{"compound": "BiTaO4", "space_group": "C2/c", "method": "HSE06 hybrid DFT", "calculated min. direct gap [eV]": 4.40, "calculated fundamental gap including spin–orbit effects [eV]": 3.67, "measured": "BiTaO4 (P-1): band gap 2.77 eV (powder, UV-visible diffuse reflectance); BiTaO4 (phase not stated): band gap 2.7 eV"}
{"compound": "Au2S", "space_group": "Pbcm", "method": "HSE06 hybrid DFT", "calculated min. direct gap [eV]": 2.19}
{"compound": "PbF2", "space_group": "P4/nmm", "method": "r²SCANh", "calculated min. direct gap [eV]": 5.28, "theoretical density [g/cc]": 8.75, "signed distance to the hull of all other phases (positive above) [meV per atom]": 28, "measured": "PbF2 (cubic, Fm-3m): band gap 5.0 eV; PbF2 (phase not stated): density 8.24 g/cm³ (293 K, one of two values)"}
{"compound": "rock-salt MnO", "space_group": "Fm-3m", "method": "PBE0", "calculated min. direct gap [eV]": 4.34, "theoretical density [g/cc]": 5.42, "measured": "density 5.45 g/cm³ (rocksalt)"}
{"compound": "Cs2SrCdBr6", "space_group": "P21/c", "method": "HSE06 hybrid DFT", "calculated min. direct gap [eV]": 4.56}
{"compound": "KAsF6", "space_group": "R-3", "method": "HSE06 hybrid DFT", "calculated min. direct gap [eV]": 8.24}
{"compound": "SrZnO2", "space_group": "I-42d", "method": "HSE06 hybrid DFT", "calculated min. direct gap [eV]": 3.57, "measured": "SrZnO2 (Pnma): band gap 3.95 eV (nanostructure, optical absorption edge)"}
{"compound": "Sr2InTaO6", "space_group": "P21/m", "method": "HSE06 hybrid DFT", "calculated min. direct gap [eV]": 5.16, "measured": "Sr2InTaO6 (P21/c): band gap 3.84 eV (powder, diffuse reflectance)"}
{"compound": "RbLiSn2O3", "space_group": "R-3c", "method": "HSE06 hybrid DFT", "calculated min. direct gap [eV]": 2.54}
{"compound": "LiMoO2", "space_group": "F-43m", "method": "HSE06 hybrid DFT", "calculated min. direct gap [eV]": 2.89}
{"compound": "HfNF", "space_group": "P4/nmm", "method": "HSE06 hybrid DFT", "calculated min. direct gap [eV]": 3.68}
{"compound": "K6MgSi8", "space_group": "Pa-3", "method": "HSE06 hybrid DFT", "calculated min. direct gap [eV]": 2.61}